Calculated properties

Q: What does PET-OMAD-S (machine-learned potential) give for AgAl3 [R-3m]?
A: The lowest optical phonon at the zone centre (negative if imaginary) is 86.12 cm⁻¹, the mean linear thermal expansion coefficient at 300 K is 20.92 10⁻⁶/K, the mean Grüneisen parameter at 300 K is 2.324, the heat capacity at constant pressure at 300 K is 96.76 J/(mol K) and the entropy at 298.15 K is 122.12 J/(mol K).

Q: What does PBEsol give for AlB2-type NbB2 [P6/mmm]?
A: The mean linear thermal expansion coefficient at 300 K is 5.655 10⁻⁶/K, the mean Grüneisen parameter at 300 K is 1.713, the heat capacity at constant pressure at 300 K is 49.62 J/(mol K) and the entropy at 298.15 K is 39.57 J/(mol K).
In the lab, it shows a linear thermal expansion coefficient of 8 10⁻⁶/K, a heat capacity of 48 J/(mol K) (hexagonal) and a standard entropy of 38.1 J/(mol K) (298.15 K, low-temperature heat capacity).

Q: What does a learned potential, harmonic, on a structure that the potential relaxed and DFT didn't give for BaBiTeS2 [C2]?
A: The ratio of the lowest phonon gap's upper edge to its lower (1 if there is no gap) by a learned potential is 1.05, the zero-point energy by a learned potential is 24.6 meV per atom and the vibrational entropy at 298 K by a learned potential is 210.0 J/(mol K).

Task: estimate the PBEsol result for CaCd3O4 [Pm-3m].
Answer: mean linear thermal expansion coefficient at 300 K 12.82 10⁻⁶/K, mean Grüneisen parameter at 300 K 1.891, heat capacity at constant pressure at 300 K 180.00 J/(mol K) and entropy at 298.15 K 211.60 J/(mol K)

Task: estimate the PBEsol result for B2 ScAg [Pm-3m].
Answer: mean linear thermal expansion coefficient at 300 K 13.29 10⁻⁶/K, mean Grüneisen parameter at 300 K 1.748, heat capacity at constant pressure at 300 K 50.36 J/(mol K) and entropy at 298.15 K 83.94 J/(mol K)

Task: estimate the a learned potential, quasi-harmonic to first order, at constant pressure, on a structure that the potential relaxed and DFT didn't result for Nd2Ni3As4 [P-4m2].
Answer: heat capacity at constant pressure at 300 K by a learned potential 216.9 J/(mol K)

Task: estimate the PBEsol result for CaPt5 [P6/mmm].
Answer: lowest optical phonon at the zone centre (negative if imaginary) 52.42 cm⁻¹, mean linear thermal expansion coefficient at 300 K 7.887 10⁻⁶/K, thermal expansion coefficient across the c axis at 300 K 7.304 10⁻⁶/K, thermal expansion coefficient along the c axis at 300 K 9.054 10⁻⁶/K, mean Grüneisen parameter at 300 K 1.978 and heat capacity at constant pressure at 300 K 149.16 J/(mol K)

Task: estimate the PET-OMAD-S (machine-learned potential) result for 2H-AgInO2.
Answer: entropy at 298.15 K 109.28 J/(mol K)